{"compound": "AlCd2CuSe4", "space_group": "I-42m", "method": "r2SCANh", "calculated smallest direct band-gap energy E_g,dir [eV]": 1.65, "mass density [g/cm^3]": 5.25, "signed distance to the hull of all other phases (positive above) [meV atom⁻¹]": 15}
{"compound": "Na2PdF4", "space_group": "P21/c", "method": "r2SCAN", "enthalpy of formation [eV atom⁻¹]": -2.3}
{"compound": "Na3Au2O4F", "space_group": "C2/m", "method": "DD-r2SCANH with spin-orbit coupling", "excess of the smallest direct bandgap over the fundamental bandgap at the DD-r2SCANH level [eV]": 0.38}
{"compound": "rhenium(V) fluoride", "space_group": "I4/m", "method": "r2SCAN", "mass density [g/cm^3]": 5.57, "signed distance to the hull of all other phases (positive above) [meV atom⁻¹]": 2, "cohesive energy E_c [eV atom⁻¹]": 4.28}
{"compound": "LaSc(BO3)2", "space_group": "R-3", "method": "r2SCAN", "mass density [g/cm^3]": 4.24, "cohesive energy E_c [eV atom⁻¹]": 7.03}
{"compound": "Nb2TeSeBr6", "space_group": "P2", "method": "r2SCAN+D4", "enthalpy of formation [eV atom⁻¹]": -1.0}
{"compound": "MgP2H4", "space_group": "I-4m2", "method": "G0W0 with the Bethe-Salpeter equation (from r2SCAN)", "remark": "estimated for the indirect exciton, with the direct one at 4.34 eV", "calculated G0W0+BSE optical gap [eV]": 4.18}
{"compound": "PdCd", "space_group": "P4/mmm", "method": "r2SCAN", "unit-cell parameter a [Å]": 3.039, "unit cell dimension c [Å]": 3.693, "mass density [g/cm^3]": 10.65, "mean nearest-neighbour (NN) spacing [Å]": 2.833, "experimental value": "a = 3.032, c = 3.623 Å (296 K, powder XRD)"}
{"compound": "Co2O4H", "space_group": "P2/m", "method": "r2SCAN", "site magnetic moment (max.) [Bohr magnetons]": 0.34, "μ_0M_s [T]": 0.22, "magnetic energy difference ΔE = E_other − E_FM (lowest-energy other order) [meV per magnetic atom]": 7}
{"compound": "CoNiAl2", "space_group": "P4/mmm", "system": "+2.4% biaxial strain in the (100) plane, other dimensions held", "method": "PBEsol", "average DOS within approximately ±0.2 eV of the Fermi level [states/eV per atom]": 0.583, "average Fermi velocity [10⁵ m/s]": 3.799, "strain energy per atom [meV atom⁻¹]": 15.06, "avg. in-plane stress (+ = tension) [GPa]": 8.437}
{"compound": "BiEuLi", "space_group": "Pnma", "method": "HSE06", "calculated smallest direct band-gap energy E_g,dir [eV]": 0.32}
{"compound": "CrSrLi2N3", "space_group": "Pbca", "method": "HSE06", "calculated smallest direct band-gap energy E_g,dir [eV]": 2.31}